Simulation summary

In experiments on unstrained MnCo2Si (Fm-3m), the saturation moment per atom is 1.235 μB (polycrystal, 4.2 K, magnetisation at 70 kOe). L21 MnCo2Si (-1.2% biaxial strain in the (001) plane) was studied in TM, where its magnetic moment equals 1.2 μB/atom.
BSe [R-3m, rhombohedral] was studied in rev-vdW-DF2, where its median energy of the optical transitions equals 5.760 eV.